Measured properties

| composition | conventional cell volume, measured |
|---|---|
| Rb2IrF6 (trigonal, P-3m1, 9 atoms per cell, powder, 295 K, synchrotron XRPD) | 148.5 Å³, or 16.50 Å³ per atom |
| CrCuS2 (R3m, hexagonal axes, 12 atoms per cell, 300 K, synchrotron powder diffraction) | 196.8 Å³, or 16.40 Å³ per atom |
| Ba3HoB3O9 (P63cm, 96 atoms per cell, diffraction) | 1354 Å³, or 14.10 Å³ per atom |
| ThSi2 (P6/mmm, 3 atoms per cell, diffraction) | 61.13 Å³, or 20.38 Å³ per atom |
| C20H14CdO10 (P-1, 45 atoms per cell, 110 K, diffraction) | 444.7 Å³, or 9.88 Å³ per atom |
| Pb2Bi2Te5 (hexagonal, P-3m1, Z = 1) | 301.5 Å³, or 33.50 Å³ per atom |
| CdTe (hexagonal, P63mc, Z = 2) | 135.1 Å³, or 33.78 Å³ per atom |
| Zr4Os2N (Fd-3m, Z = 16, powder, X-ray diffraction) | 1893 Å³, or 16.90 Å³ per atom |
| LaSc3B4O12 (C2/c, 80 atoms per cell, diffraction) | 882.9 Å³, or 11.04 Å³ per atom |
| LiMgPtSb (filled zincblende type, F-43m, 16 atoms per cell) | 251 Å³, or 15.69 Å³ per atom |
| Eu5Cd2Sb5O (Cmcm, 52 atoms per cell, 120 K, diffraction) | 1510 Å³, or 29.04 Å³ per atom |
| Cs2PbCl6 (K2PtCl6 type, Fm-3m, Z = 4) | 1131 Å³, or 31.43 Å³ per atom |